Br4 Hf1 O1 Zr3 (R3m) by r2SCAN+rVV10 => V/N 23.0 A^3/atom
OsSb2 (Pnnm) by r2SCAN+rVV10 => E_form -0.06 eV per atom [lab value: formation enthalpy -22.2 kJ/mol (powder, high-temperature direct synthesis calorimetry)]
C2 Si1 Ti1 (P-4m2) by vdW-DF-cx => V/N 11.8 A^3/atom
Li4 Mo1 Rh6 Sb6 (Im-3m) by a learned potential, quasi-harmonic to first order, on a structure that the potential relaxed and DFT didn't => thermal expansion coefficient along the c axis at room temperature from a machine-learned potential 8.8 10⁻⁶/K
H2 Li1 O1 Y1 (P4/mbm) by r²SCAN => V/N 9.1 A^3/atom
Cl4 Cu1 Ga1 (Cmmm) by LDA (remark: doubtful: the gap is so narrow that the bands may be crossed or inverted) => theoretical minimum direct band gap 0.087 eV
Lu2 O5 Ti1 (C2/c) by HSE06 => theoretical min. direct gap 4.82 eV
Na6 O8 Si1 W1 (P2) by PBEsol (remark: doubtful) => orientationally averaged effective hole mass (harmonic average) 2.894 m₀
luzonite-type Ga3InP4 by PBEsol => theoretical bandgap 1.17 eV
HfMoSi (P3m1) by r²SCAN => bulk modulus B0 151 GPa
Br2 Ca1 Sb2 (R-3m) by rev-vdW-DF2 => theoretical min. direct gap 1.40 eV
fluorite-type AuGa2 by PBEsol => lattice parameter a 6.086 Å, ρ 9.914 g/cc, mean nearest-neighbour distance 2.635 Å, shortest Ga–neighbor distance in the first coordination shell 2.635 Å, longest Ga bond length in the first coordination shell 2.635 Å [lab value: a = 6.076 Å (C1)]